At the r²SCAN shifted to the HSE06 gap level, BaMnP<sub>2</sub>S<sub>8</sub> (space group #147) shows a refractive index at 589 nm (across c) of 2.85 and a refractive index at 589 nm (along c) of 2.90.
According to DFT (r2SCAN), La<sub>2</sub>Mg<sub>4</sub>IrCu (space group #38) has a calculated band gap with spin-orbit coupling of 0.00 eV.
According to r²SCAN+U, Mn<sub>2</sub>CrSbO<sub>6</sub> (space group #146) has a volume of 11 Å³ per atom. In the lab, Mn2CrSbO6 (P21/c) shows a volume of 10.63 Å³/atom (300 K, diffraction).
According to DFT-PBEsol, langasite-type La<sub>3</sub>Ga<sub>5</sub>SnO<sub>14</sub> (-3% (0001) biaxial strain) has a calculated band gap of 3.5 eV. In the lab, unstrained La3Ga5SnO14 (P321) shows a band gap of 4.6 eV (UV-vis absorption edge).
At the DFT (r2SCAN) level, YZrRu<sub>2</sub> (space group #123) shows an energy of formation of -0.5 eV per atom.
At the r²SCAN+U level, Fe<sub>2</sub>C<sub>2</sub>N<sub>3</sub>H<sub>3</sub>F<sub>5</sub> (space group #15) (remark: without LO-TO splitting) shows a top optical phonon of 3425 cm⁻¹.
According to DFT (r2SCAN), Mg3Ag2Ga9 (space group Immm) has a field gradient Vzz (Ag) of 2.33 ×10²¹ V/m² and a field gradient's asymmetry (Ag) of 0.26.
According to r²SCAN+rVV10, amorphous (La<sub>2</sub>O<sub>3</sub>)<sub>0.25</sub>(SrO)<sub>0.437</sub>(ZrO<sub>2</sub>)<sub>0.212</sub>(HfO<sub>2</sub>)<sub>0.1</sub> (remark: a learned potential made the glass) has a harmonic heat capacity (100 K) of 0.186 J/(g K), a harmonic heat capacity (150 K) of 0.260 J/(g K), a harmonic heat capacity (200 K) of 0.311 J/(g K), a harmonic heat capacity (250 K) of 0.345 J/(g K), a harmonic heat capacity (300 K) of 0.368 J/(g K) and a harmonic heat capacity (400 K) of 0.395 J/(g K).
At the DFT (r2SCAN) level, C15 NdIr<sub>2</sub> shows a unscreened plasma energy of free electrons of 2.49 eV, a lowest plasmon of 12.57 eV, a plasmonic quality −ε1/ε2 at 633 nm of 0.35, a sunlight absorbed by an opaque piece of 34 %, a daylight through a 10 nm film of 15 % and a mean interband ε2 from 800 to 2500 nm of 64.
At the DFT (r2SCAN) level, Sc<sub>2</sub>NiSn<sub>2</sub> (space group #12) shows a states at the Fermi level of 0.77 per eV per atom.
According to PBEsol+SOC, LaPdPb (space group #189) has a superconducting temperature at other mu star (0.10) of 0.00 K and a superconducting temperature at other mu star (0.16) of 0.00 K.
At the DFT (r2SCAN) level, Na<sub>3</sub>PrTm<sub>2</sub>S<sub>6</sub> (space group #12) shows a mean electron mass of 0.57 electron masses.